Measured properties

composition, source, unit cell volume
"NdCoO3 (orthorhombic perovskite, Pnma, Z = 4, 300 K, Pnma setting, powder XRD)", lab-measured, "215.6 Å³, or 10.78 Å³ per atom"
"NbMn2 (C14, P63/mmc, 12 atoms per cell)", lab-measured, "163.9 Å³, or 13.66 Å³ per atom"
"C8H8HgN4S2 (Fdd2, Z = 8, 100 K, diffraction)", lab-measured, "2281 Å³, or 12.40 Å³ per atom"
"La3S4 (Th3P4 type, I-43d, Z = 4)", lab-measured, "669.5 Å³, or 23.91 Å³ per atom"
"K2Na4Co2O5 (P42/mnm, Z = 2)", lab-measured, "414.7 Å³, or 15.95 Å³ per atom"
"CuGaSe2 (chalcopyrite, I-42d, 16 atoms per cell)", lab-measured, "345.5 Å³, or 21.59 Å³ per atom"
"NaTaN2 (R-3m, hexagonal axes, Z = 3, 293 K, powder X-ray diffraction)", lab-measured, "144.3 Å³, or 12.03 Å³ per atom"
"H12C12N2O7 (P21212, Z = 2, 296 K, diffraction)", lab-measured, "633.7 Å³, or 9.60 Å³ per atom"
"Cu2ZnSnS4 (kesterite, I-4, 16 atoms per cell)", lab-measured, "319.7 Å³, or 19.98 Å³ per atom"
"Zr2Si (I4/mcm, 12 atoms per cell, powder, Debye-Scherrer X-ray diffraction)", lab-measured, "231.8 Å³, or 19.31 Å³ per atom"
"Ta4Fe2N (eta (filled Ti2Ni type), Fd-3m, 112 atoms per cell)", lab-measured, "1443 Å³, or 12.88 Å³ per atom"
"LaScO3 (Pnma, 20 atoms per cell, 295 K)", lab-measured, "266.3 Å³, or 13.32 Å³ per atom"
"Bi2Te2S (R-3m, hexagonal axes, Z = 3, diffraction)", lab-measured, "487.2 Å³, or 32.48 Å³ per atom"
"SrF2 (Fm-3m, 12 atoms per cell, diffraction)", lab-measured, "195.1 Å³, or 16.26 Å³ per atom"
"LaC2 (cubic, KCN type, Fm-3m, Z = 4, 1333 K, neutron diffraction)", lab-measured, "218.2 Å³, or 18.18 Å³ per atom"
"USb2 (P4/nmm, 6 atoms per cell)", lab-measured, "160.7 Å³, or 26.78 Å³ per atom"